According to HSE06 with spin–orbit coupling, electron carriers in LaScMoO₆ (space group P312, #149) has an absolute Seebeck coefficient S(T = 600 K) at doping level N = 1e+18 cm⁻³ of -757 uV/K, an absolute Seebeck coefficient S(T = 600 K) at doping level N = 1e+19 cm⁻³ of -559 uV/K, an absolute Seebeck coefficient S(T = 600 K) at doping level N = 1e+20 cm⁻³ of -362 uV/K and an absolute Seebeck coefficient S(T = 600 K) at doping level N = 1e+21 cm⁻³ of -182 uV/K.

According to r2SCAN and HSE06, ScCrS₃ (space group R3̄, #148) has a high-frequency relative permittivity of 8.17, an ionic dielectric constant of 8.43, an index of refraction of 2.86, a birefringence Δn of 0.027, a sub-gap reflectivity R of 0.232 and an electronic polarizability volume of 16.1 Å³ per formula unit.

At the r2SCAN with HSE06 band edges level, an oxygen-on-nitrogen substitution (ON) in Li₄Ca₂MgSi₂N₆ (space group C2/m, #12) (crystallographic position 8j, x/a = 0.18, y/b = 0.14, z/c = 0.25) (remark: further charges may be stable) shows a (1+/1-) defect level above the top of the valence band of 4.25 eV and a (1+/1-) defect level below the bottom of the conduction band of 0.34 eV.

According to r2SCAN, Ra₂CaPoO₆ (space group Fm3̄m, #225) has an average partial charge on radium by Bader partitioning of 1.63 e, an average partial charge on calcium by Bader partitioning of 1.59 e, an average partial charge on polonium by Bader partitioning of 2.98 e and an average partial charge on oxygen by Bader partitioning of -1.30 e.

At the r2SCAN level, CuSc₆Se₃S₂ (space group C2/m, #12) shows a compression modulus of 85 GPa.

At the r2SCAN+U level, MnUO4 (space group Imma) shows a compression modulus of 91 GPa.

According to r2SCAN, amorphous Ge₂₉Sb₁₉Te₂₃Se₂₉ (remark: a learned potential made the glass) has an εs of 27.800.

According to r2SCAN+SOC, CuInTe2 (space group I-42d) has an average volume per atom of 30.3 A^3/atom. Experiment gives it a volume of 29.33 Å³/atom (diffraction).

At the HSE06 with spin–orbit coupling level, the interface of InAs with Mg₀.₅Cd₀.₅Se, pseudomorphic on InAs(110) (remark: this method failed a lab check: barrier for electrons) shows a CBO (second layer relative to the first layer) of 0.714 eV.

According to r2SCAN, lead antimonate (space group Fd3̄m, #227) has an ε2^inter(3 eV) of 0.61 and an ε2^inter(5 eV) of 2.6.

At the HSE06 level, MgFeRuP₂ (space group I4̄m2, #119) shows a computed energy band gap of 0.00 eV.

At the r2SCAN level, CaHgP2O7 (space group P-1) shows a formation enthalpy of -2.35 eV atom⁻¹.

According to r2SCAN with HSE06 band edges, NbB2 on BeTe(001) (remark: this method failed a lab check: a barrier's change between two contacts on one III–V crystal; this method failed a lab check: a barrier's change between two nitrides or other such compounds on Si or Ge) has an n-type Schottky barrier of 1.82 eV and a p-type Schottky barrier of 0.587 eV.

At the r2SCAN+U level, perovskite KNiF3 (space group Pm-3m) shows a computed minimum direct band gap of 5.11 eV. When it is measured, the band gap is 6.2 eV (cubic perovskite, approximate value).

According to HSE06+BSE, AgSnGaF6 (space group P3) (+3% biaxial strain in the (0001) plane) has an electron–hole binding energy of the lowest direct excitonic state of 2.485 eV, an energy of the lowest optically active exciton of 4.362 eV and a refractive index at 589 nm including excitonic effects of 1.849.

At the r2SCAN+rVV10 with HSE06 band edges level, the cubic PbSe(110)/cubic InP(110) heterointerface shows a VBO (film relative to the substrate) of 0.390 eV.

At the r2SCAN level, Ni₂HfSi (space group P6₃/mmc, #194) shows a μ0M of 0.034 T and a spin polarisation P(EF) of 15 %.

According to r2SCAN+rVV10, KCmS2 (space group R-3m) has an energy above hull (E_hull) of 0.0 meV per atom, a cohesive energy per atom of 4.88 eV atom⁻¹, a volumetric mass density of 5.47 g/cm3, a total magnetic moment of 0.00 μB per formula unit and a SOC-corrected formation energy of -2.065 eV atom⁻¹.

According to r2SCAN with HSE06 band edges, Fe on Mg's site in MgZn2S3 (space group Imm2) (in the growth that favours it most) has a formation energy (charge +1, Fermi level at VBM) of -1.10 eV, a formation energy (charge 0, Fermi level at VBM) of 0.18 eV and a formation energy (charge -1, Fermi level at VBM) of 3.42 eV.

At the r2SCAN+U+rVV10 level, NiSb2F12 (space group P-1) shows an electron effective mass m* of 0.74 m0.

At the r2SCAN level, SrRh₂O₄ (space group I4₁, #80) shows a formation enthalpy of -1.45 eV atom⁻¹.

At the r2SCAN, against HSE06's band edges level, Ca on Dy's site in Dy15H4O15F11 (space group Cm) (remark: 4f levels left out) shows a defect donor level below the conduction band edge of 3.16 eV, an acceptor level above the VBM of 2.44 eV and a distance of the deepest charge transition level from the closer band edge of 2.44 eV.

At the TM level, TiCu₂Ga (space group P4/mmm, #123) shows a formation enthalpy of -0.19 eV atom⁻¹.

According to r2SCAN+U, YMnW2O8 (space group P2) has an average volume per atom of 11.9 A^3/atom.